Calculated properties

r2SCAN meta-GGA predicts that AsBeNa (space group No. 194) has a 50 K vibrational entropy of 6.6 J/(mol K), a 100 K vibrational entropy of 25.2 J/(mol K), a 200 K vibrational entropy of 57.0 J/(mol K), a 298 K vibrational entropy of 81.0 J/(mol K), a 600 K vibrational entropy of 128.4 J/(mol K) and a 1000 K vibrational entropy of 165.6 J/(mol K). r2SCAN meta-GGA predicts that half-Heusler BiDyPt has a 50 K vibrational entropy of 21.0 J/(mol K), a 100 K vibrational entropy of 57.0 J/(mol K), a 200 K vibrational entropy of 103.8 J/(mol K), a 298 K vibrational entropy of 132.9 J/(mol K), a 600 K vibrational entropy of 184.5 J/(mol K) and a 1000 K vibrational entropy of 222.6 J/(mol K). r2SCAN+U+rVV10 gives Cl$_{2}$Co$_{2}$O$_{3}$Te (space group No. 11) a 50 K vibrational entropy of 19.2 J/(mol K), a 100 K vibrational entropy of 63.2 J/(mol K), a 200 K vibrational entropy of 145.6 J/(mol K), a 298 K vibrational entropy of 208.0 J/(mol K), a 600 K vibrational entropy of 333.6 J/(mol K) and a 1000 K vibrational entropy of 432.0 J/(mol K). r2SCAN+U predicts that Br$_{6}$Mn$_{15}$O$_{20}$ (space group No. 225) has a 50 K vibrational entropy of 57 J/(mol K), a 100 K vibrational entropy of 226 J/(mol K), a 200 K vibrational entropy of 566 J/(mol K), a 298 K vibrational entropy of 857 J/(mol K), a 600 K vibrational entropy of 1476 J/(mol K) and a 1000 K vibrational entropy of 1976 J/(mol K). r2SCAN meta-GGA gives ordered Ge$_{0.25}$Si$_{0.75}$ (space group No. 115) a 50 K vibrational entropy of 1.3 J/(mol K), a 100 K vibrational entropy of 5.3 J/(mol K), a 200 K vibrational entropy of 14.1 J/(mol K), a 298 K vibrational entropy of 21.6 J/(mol K), a 600 K vibrational entropy of 37.3 J/(mol K) and a 1000 K vibrational entropy of 49.6 J/(mol K). r2SCAN+rVV10 predicts that elpasolite AgCl$_{6}$Cs$_{2}$In has a 50 K vibrational entropy of 87 J/(mol K), a 100 K vibrational entropy of 199 J/(mol K), a 200 K vibrational entropy of 348 J/(mol K), a 298 K vibrational entropy of 442 J/(mol K), a 600 K vibrational entropy of 613 J/(mol K) and a 1000 K vibrational entropy of 740 J/(mol K). r2SCAN+U gives Mg$_{2}$MoNbO$_{6}$ (space group No. 146) a 50 K vibrational entropy of 5 J/(mol K), a 100 K vibrational entropy of 29 J/(mol K), a 200 K vibrational entropy of 100 J/(mol K), a 298 K vibrational entropy of 167 J/(mol K), a 600 K vibrational entropy of 316 J/(mol K) and a 1000 K vibrational entropy of 437 J/(mol K). r2SCAN+rVV10 predicts that AsCuK$_{2}$ (space group No. 63) has a 50 K vibrational entropy of 26.4 J/(mol K), a 100 K vibrational entropy of 70.0 J/(mol K), a 200 K vibrational entropy of 129.6 J/(mol K), a 298 K vibrational entropy of 167.6 J/(mol K), a 600 K vibrational entropy of 236.0 J/(mol K) and a 1000 K vibrational entropy of 286.8 J/(mol K). r2SCAN meta-GGA predicts that CuO$_{12}$P$_{3}$Th$_{2}$ (space group No. 15) has a 50 K vibrational entropy of 34 J/(mol K), a 100 K vibrational entropy of 106 J/(mol K), a 200 K vibrational entropy of 239 J/(mol K), a 298 K vibrational entropy of 349 J/(mol K), a 600 K vibrational entropy of 594 J/(mol K) and a 1000 K vibrational entropy of 803 J/(mol K). In the lab, O4Rb2Se (Pnma) shows a standard entropy of 200 J/(mol K) (orthorhombic, 298 K). r2SCAN meta-GGA predicts that O$_{4}$Rb$_{2}$Se (space group No. 62) has a 50 K vibrational entropy of 39.9 J/(mol K), a 100 K vibrational entropy of 94.5 J/(mol K), a 200 K vibrational entropy of 169.4 J/(mol K), a 298 K vibrational entropy of 221.2 J/(mol K), a 600 K vibrational entropy of 327.6 J/(mol K) and a 1000 K vibrational entropy of 412.3 J/(mol K). When CrF3 (R-3c) is measured, the standard entropy is 93.88 J/(mol K) (298.15 K, calorimetry). r2SCAN+U gives CrF$_{3}$ (space group No. 167) a 50 K vibrational entropy of 3.2 J/(mol K), a 100 K vibrational entropy of 16.0 J/(mol K), a 200 K vibrational entropy of 48.4 J/(mol K), a 298 K vibrational entropy of 76.8 J/(mol K), a 600 K vibrational entropy of 138.0 J/(mol K) and a 1000 K vibrational entropy of 186.8 J/(mol K). r2SCAN meta-GGA gives orthorhombic MgN$_{2}$Si (space group No. 33) a 50 K vibrational entropy of 0.8 J/(mol K), a 100 K vibrational entropy of 5.2 J/(mol K), a 200 K vibrational entropy of 23.2 J/(mol K), a 298 K vibrational entropy of 43.2 J/(mol K), a 600 K vibrational entropy of 95.6 J/(mol K) and a 1000 K vibrational entropy of 141.6 J/(mol K). r2SCAN meta-GGA gives marcasite-type N$_{2}$Ru a 50 K vibrational entropy of 1.5 J/(mol K), a 100 K vibrational entropy of 8.1 J/(mol K), a 200 K vibrational entropy of 25.8 J/(mol K), a 298 K vibrational entropy of 42.9 J/(mol K), a 600 K vibrational entropy of 84.0 J/(mol K) and a 1000 K vibrational entropy of 119.4 J/(mol K). r2SCAN meta-GGA predicts that Na2ZrGe2O7 (space group P-1) has a 50 K vibrational entropy of 17 J/(mol K), a 100 K vibrational entropy of 66 J/(mol K), a 200 K vibrational entropy of 169 J/(mol K), a 298 K vibrational entropy of 252 J/(mol K), a 600 K vibrational entropy of 431 J/(mol K) and a 1000 K vibrational entropy of 576 J/(mol K). r2SCAN meta-GGA gives AgZr$_{2}$ (space group No. 139) a 50 K vibrational entropy of 15.9 J/(mol K), a 100 K vibrational entropy of 46.2 J/(mol K), a 200 K vibrational entropy of 90.0 J/(mol K), a 298 K vibrational entropy of 118.2 J/(mol K), a 600 K vibrational entropy of 169.5 J/(mol K) and a 1000 K vibrational entropy of 207.6 J/(mol K). r2SCAN+rVV10 predicts that Cs2Hg3Se4 (space group Ibam) has a 50 K vibrational entropy of 131.4 J/(mol K), a 100 K vibrational entropy of 247.5 J/(mol K), a 200 K vibrational entropy of 388.8 J/(mol K), a 298 K vibrational entropy of 475.2 J/(mol K), a 600 K vibrational entropy of 630.9 J/(mol K) and a 1000 K vibrational entropy of 745.2 J/(mol K). r2SCAN+rVV10 predicts that Br$_{4}$Cl$_{2}$Cs$_{2}$Ir (space group No. 139) has a 50 K vibrational entropy of 85.5 J/(mol K), a 100 K vibrational entropy of 185.4 J/(mol K), a 200 K vibrational entropy of 319.5 J/(mol K), a 298 K vibrational entropy of 404.1 J/(mol K), a 600 K vibrational entropy of 558.0 J/(mol K) and a 1000 K vibrational entropy of 672.3 J/(mol K). r2SCAN meta-GGA predicts that CdK$_{2}$Pb (space group No. 63) has a 50 K vibrational entropy of 52.0 J/(mol K), a 100 K vibrational entropy of 107.6 J/(mol K), a 200 K vibrational entropy of 172.4 J/(mol K), a 298 K vibrational entropy of 211.6 J/(mol K), a 600 K vibrational entropy of 280.8 J/(mol K) and a 1000 K vibrational entropy of 331.6 J/(mol K). r2SCAN meta-GGA gives AcO$_{2}$SeY (space group No. 99) a 50 K vibrational entropy of 16.0 J/(mol K), a 100 K vibrational entropy of 48.0 J/(mol K), a 200 K vibrational entropy of 103.5 J/(mol K), a 298 K vibrational entropy of 144.5 J/(mol K), a 600 K vibrational entropy of 225.5 J/(mol K) and a 1000 K vibrational entropy of 288.0 J/(mol K). r2SCAN+rVV10 predicts that C$_{5}$H$_{7}$CdCl$_{2}$N$_{3}$O$_{3}$ (space group No. 2) has a 50 K vibrational entropy of 40 J/(mol K), a 100 K vibrational entropy of 105 J/(mol K), a 200 K vibrational entropy of 216 J/(mol K), a 298 K vibrational entropy of 307 J/(mol K), a 600 K vibrational entropy of 519 J/(mol K) and a 1000 K vibrational entropy of 722 J/(mol K). r2SCAN+rVV10 predicts that IrSbSe$_{4}$ (space group No. 12) has a 50 K vibrational entropy of 21.0 J/(mol K), a 100 K vibrational entropy of 69.0 J/(mol K), a 200 K vibrational entropy of 150.0 J/(mol K), a 298 K vibrational entropy of 205.2 J/(mol K), a 600 K vibrational entropy of 306.6 J/(mol K) and a 1000 K vibrational entropy of 382.2 J/(mol K). r2SCAN meta-GGA gives Mg$_{2}$Ni$_{9}$Y (space group No. 166) a 50 K vibrational entropy of 20 J/(mol K), a 100 K vibrational entropy of 94 J/(mol K), a 200 K vibrational entropy of 240 J/(mol K), a 298 K vibrational entropy of 346 J/(mol K), a 600 K vibrational entropy of 546 J/(mol K) and a 1000 K vibrational entropy of 697 J/(mol K). r2SCAN+U gives KO$_{8}$S$_{2}$V (space group No. 12) a 50 K vibrational entropy of 22 J/(mol K), a 100 K vibrational entropy of 67 J/(mol K), a 200 K vibrational entropy of 152 J/(mol K), a 298 K vibrational entropy of 222 J/(mol K), a 600 K vibrational entropy of 383 J/(mol K) and a 1000 K vibrational entropy of 521 J/(mol K). r2SCAN meta-GGA predicts that Ni3Te2 (space group P21/m) has a 50 K vibrational entropy of 21.0 J/(mol K), a 100 K vibrational entropy of 66.5 J/(mol K), a 200 K vibrational entropy of 137.5 J/(mol K), a 298 K vibrational entropy of 184.0 J/(mol K), a 600 K vibrational entropy of 269.0 J/(mol K) and a 1000 K vibrational entropy of 332.0 J/(mol K). r2SCAN meta-GGA gives Ag$_{6}$F$_{12}$Ru (space group No. 148) a 50 K vibrational entropy of 112 J/(mol K), a 100 K vibrational entropy of 266 J/(mol K), a 200 K vibrational entropy of 500 J/(mol K), a 298 K vibrational entropy of 663 J/(mol K), a 600 K vibrational entropy of 975 J/(mol K) and a 1000 K vibrational entropy of 1212 J/(mol K). r2SCAN+rVV10 gives Ba$_{2}$InS$_{5}$Y (space group No. 36) a 50 K vibrational entropy of 38.7 J/(mol K), a 100 K vibrational entropy of 109.8 J/(mol K), a 200 K vibrational entropy of 227.7 J/(mol K), a 298 K vibrational entropy of 308.7 J/(mol K), a 600 K vibrational entropy of 459.9 J/(mol K) and a 1000 K vibrational entropy of 573.3 J/(mol K). r2SCAN+rVV10 gives As$_{2}$F$_{14}$H$_{2}$Hg (space group No. 2) a 50 K vibrational entropy of 65 J/(mol K), a 100 K vibrational entropy of 156 J/(mol K), a 200 K vibrational entropy of 312 J/(mol K), a 298 K vibrational entropy of 439 J/(mol K), a 600 K vibrational entropy of 714 J/(mol K) and a 1000 K vibrational entropy of 937 J/(mol K). r2SCAN+U predicts that F$_{6}$FeMg (space group No. 2) has a 50 K vibrational entropy of 11.2 J/(mol K), a 100 K vibrational entropy of 44.8 J/(mol K), a 200 K vibrational entropy of 117.6 J/(mol K), a 298 K vibrational entropy of 177.6 J/(mol K), a 600 K vibrational entropy of 302.4 J/(mol K) and a 1000 K vibrational entropy of 400.8 J/(mol K). r2SCAN meta-GGA predicts that B$_{2}$F$_{2}$O$_{3}$Pb (space group No. 157) has a 50 K vibrational entropy of 13.6 J/(mol K), a 100 K vibrational entropy of 39.2 J/(mol K), a 200 K vibrational entropy of 87.2 J/(mol K), a 298 K vibrational entropy of 129.6 J/(mol K), a 600 K vibrational entropy of 232.0 J/(mol K) and a 1000 K vibrational entropy of 324.0 J/(mol K). r2SCAN+U gives Er$_{2}$Mn$_{2}$O$_{7}$ pyrochlore a 50 K vibrational entropy of 14 J/(mol K), a 100 K vibrational entropy of 47 J/(mol K), a 200 K vibrational entropy of 125 J/(mol K), a 298 K vibrational entropy of 197 J/(mol K), a 600 K vibrational entropy of 360 J/(mol K) and a 1000 K vibrational entropy of 493 J/(mol K). r2SCAN+rVV10 predicts that huangite Al$_{6}$CaH$_{12}$O$_{28}$S$_{4}$ has a 50 K vibrational entropy of 26 J/(mol K), a 100 K vibrational entropy of 107 J/(mol K), a 200 K vibrational entropy of 347 J/(mol K), a 298 K vibrational entropy of 581 J/(mol K), a 600 K vibrational entropy of 1173 J/(mol K) and a 1000 K vibrational entropy of 1714 J/(mol K). r2SCAN meta-GGA gives CPV$_{2}$ MAX phase (space group No. 194) a 50 K vibrational entropy of 1.2 J/(mol K), a 100 K vibrational entropy of 9.2 J/(mol K), a 200 K vibrational entropy of 38.0 J/(mol K), a 298 K vibrational entropy of 64.8 J/(mol K), a 600 K vibrational entropy of 124.8 J/(mol K) and a 1000 K vibrational entropy of 173.2 J/(mol K).